Measured properties

composition	cell volume V (measured) [Å³]
CeVO4 (scheelite, I41/a, 24 atoms per cell, high-pressure form)	316
(PNCl2)4 (metastable tetragonal, P42/n, 32 atoms per cell, single crystal, X-ray diffraction)	701
SrCoAs2O7 (P21/c, Z = 4, 297 K, diffraction)	605.9
NaC3O2N7H6 (C2/c, Z = 8, 150 K, diffraction)	1576
H8S2N2O5 (Pnma, 68 atoms per cell, diffraction)	653.8
HfMo2O8 (trigonal (α), P-31c, 66 atoms per cell, powder, X-ray diffraction)	1040
LaSe (Fm-3m, Z = 4, X-ray diffraction)	222.9
Bi2GdO4I (P4/mmm, Z = 1, powder, diffraction)	147.6
NaTbS2 (α-NaFeO2 type, R-3m, hexagonal axes, Z = 3, X-ray diffraction)	273.8
SmCuS2 (P21/c, 16 atoms per cell, diffraction)	308.6
Pr3BWO9 (hexagonal breathing kagome, P63, Z = 2, neutron powder diffraction)	362.6
ThB4 (D1e, P4/mbm, Z = 4)	216.6
FeGe2 (C16, I4/mcm, Z = 4)	173
CsI (CsCl type, Pm-3m, Z = 1)	94.82
CsTe2O6 (Fd-3m, Z = 8, 233 K, diffraction)	1099
CuFeS2 (chalcopyrite, I-42d, 16 atoms per cell, powder, natural sample, possibly slightly substituted or oxidised, XRD Rietveld)	289
BiClO (P4/nmm, 6 atoms per cell, diffraction)	111.6
MgIr2 (P63/mmc, 12 atoms per cell, diffraction)	194
NaSnN (P63mc, 6 atoms per cell, 220 K, diffraction)	104.6
UNiAl (P-62m, Z = 3)	158.4
HoNi4B (P6/mmm, 12 atoms per cell, 300 K, diffraction)	148.5
CuC5N4H10Cl2 (P-1, 44 atoms per cell, 293 K, diffraction)	504.5
Pd20Te7 (rhombohedral, Pd20Sb7 type, R-3, hexagonal axes, 81 atoms per cell)	1346
CsMnF3 (cubic perovskite (CsMnF3 II), Pm-3m, Z = 1, high-pressure phase quenched to ambient conditions)	81.07